When Hf6CO in P-31c is calculated with DFT (r2SCAN), the principal EFG component V_zz at the O site is 0.10 ×10²¹ V/m², the asymmetry parameter η of the O EFG tensor is 0.00, the magnitude of C_Q(O) is 0.063 MHz and the highest-frequency O NQR line is 0.019 MHz.
When orthorhombic IrMnZn4 in No. 71 is calculated with DFT-PBEsol (remark: not the ground state), the K_0 is 150 GPa.
When Zn substituting for Al in CoGa4Al in I4/mcm (1 in 4) is calculated with DFT (r2SCAN), the a is 6.212 angstrom, the lattice constant c is 9.481 angstrom, the average bond length at the dopant site (2 nearest neighbors) is 2.415 angstrom and the atomic volume change ΔΩ/Ω_0 is -0.624 %.
When an As-on-Al antisite in monoclinic Al2As4Sr3 in No. 15 (in the growth environment that most promotes this defect) is calculated with r2SCAN+rVV10 with HSE06 band edges, the E_f(q = +2, E_F = E_VBM) is 0.66 eV, the E_f(q = +1, E_F = E_VBM) is 0.78 eV, the E_f(q = 0, E_F = E_VBM) is 1.13 eV, the E_f(q = -1, E_F = E_VBM) is 2.41 eV and the E_f(q = -2, E_F = E_VBM) is 3.71 eV.
We ran DFT (r2SCAN) on tetragonal diiron silicide in No. 123 and found that its unscreened Drude plasma energy is 3.91 eV, its minimum unscreened plasma energy over polarizations is 2.94 eV, its energy of the lowest plasmon mode is 22.27 eV, its α_s (opaque sample) is 45 %, its light transmittance τ_v of a 10 nm layer is 22 % and its width of the hyperbolic region is 0.00 eV.
We ran DFT-PBEsol on NaLi2WO3F3 in R3 and found that its E_f is -2.58 eV atom⁻¹.
We ran r2SCAN+U+rVV10 on monoclinic Al2Cl8V in No. 15 and found that its phonon free energy F_ph(50 K) is 40 meV/atom, its phonon free energy F_ph(100 K) is 35 meV/atom, its phonon free energy F_ph(200 K) is 17 meV/atom, its phonon free energy F_ph(298 K) is -11 meV/atom, its phonon free energy F_ph(600 K) is -139 meV/atom and its phonon free energy F_ph(1000 K) is -367 meV/atom.
When Sr5Sn2Bi2 in Cmce is calculated with r2SCAN+rVV10, the size of the spin moment per tin atom with spin-orbit interaction included is 0.13 μB.
We ran DFT (r2SCAN) on CdHf on amorphous HfO2 (remark: a learned potential made the glass) and found that its vacuum work function of the electrode cleaved from the insulator is 3.66 eV and its unrelaxed work of adhesion is 1.93 J/m^2.
We ran DFT (r2SCAN) on delta′-dititanium nitride and found that its reflectance at 450 nm is 53 %, its reflectance at 550 nm is 54 %, its reflectance at 633 nm is 54 % and its reflectance at 650 nm is 55 %.
We ran DFT (r2SCAN) on the (230) facet of orthorhombic Ga2GeN4Zn in No. 31 and found that its surface formation energy is 1.81 J/m^2.
When Sn2S3 in C2/m is calculated with rVV10, the max. Γ phonon freq. (computed cell) is 302.9 cm^-1.
When holes in Tl2Hg2PdCl8 in C2/m is calculated with r2SCAN with spin–orbit coupling (remark: The holes are so heavy that they may hop rather than move in bands, which the calculation assumes), the Seebeck coefficient at 600 K and a carrier concentration of 1e+18 cm⁻³ is 782 μV/K, the Seebeck coefficient at 600 K and a carrier concentration of 1e+19 cm⁻³ is 583 μV/K, the Seebeck coefficient at 600 K and a carrier concentration of 1e+20 cm⁻³ is 385 μV/K and the Seebeck coefficient at 600 K and a carrier concentration of 1e+21 cm⁻³ is 190 μV/K.
We ran r2SCAN+rVV10 on C17H15CuNO4 in P-1 and found that its shortest H–C bond length is 1.08 angstrom, its shortest C–O bond length is 1.26 angstrom, its shortest N–C bond length is 1.30 angstrom, its distance between nearest carbon atoms is 1.37 angstrom and its shortest Cu–O bond length is 1.97 angstrom.
We ran DFT-PBEsol on LTO La2NiO4 and found that its volume is 12.9 Å3/atom. When it is measured, the volume is 13.39 Å³/atom (diffraction).
When a Ga-on-N antisite in monoclinic Ca3Ga2N4 in No. 15 (8f site at (0.12, 0.33, 0.02), most favorable growth conditions for the defect) is calculated with r2SCAN with HSE06 band edges (remark: further charges may be stable), the E_f(q = +2, E_F = E_VBM) is 2.36 eV, the E_f(q = +1, E_F = E_VBM) is 3.20 eV, the E_f(q = 0, E_F = E_VBM) is 4.45 eV and the E_f(q = -1, E_F = E_VBM) is 6.22 eV.